Simulation summary

HSE06, as a correction to r2SCAN gives a (130) slab of NdRhO3 (Cmcm) (remark: 4f levels left out) a surface ionization energy I from DFT-HSE06 of 4.04 eV and a surface HSE06 electron affinity of 1.39 eV.
HSE06, as a correction to r2SCAN+rVV10 gives a (0001) slab of MoTe2 (P6_3/mmc) (against: TiO2) a surface ionization energy I from DFT-HSE06 of 4.82 eV and a surface HSE06 electron affinity of 3.94 eV. Experimentally, it has a surface ionisation energy of 4.9 eV ((0001) face, photoemission). Experimentally, MoTe2 (P63/mmc) has a surface electron affinity of 4.14 eV (film, 5.6 nm, UPS valence edge combined with the Tauc gap).